Simulation summary

We ran MN12-SX on Ba2BiTaO6 [R-3] and found that its calculated maximum gap around the Fermi energy is 3.833 eV and its calculated electronic gap between occupied and empty levels is 3.833 eV. Measurements on Ba2BiTaO6 (R-3) find a band gap of 3.2 eV (film, 40 nm, optical absorption). When zircon-type GdVO4 is calculated with B1WC, the calculated maximum gap around the Fermi energy is 4.313 eV, the calculated electronic gap between occupied and empty levels is 4.313 eV and the maximum site-projected spin moment is 6.830 μ_B. When a Si atom occupying a P lattice site (site 1 of 2) in In4P2AsSb [I-4, #82] (1/10 substitution) is calculated with r2SCAN+D3(BJ), the calculated maximum gap around the Fermi energy is 0.416 eV and the calculated electronic gap between occupied and empty levels is 0.000 eV. When a Co atom occupying a Sc lattice site (site 2 of 2) in Sc2S3 [Fddd, #70] (1/16 substitution) is calculated with HSE06, the calculated maximum gap around the Fermi energy is 1.663 eV and the calculated electronic gap between occupied and empty levels is 1.663 eV. In experiments on undoped Sc2S3 (Fddd), the band gap is 2.8 eV.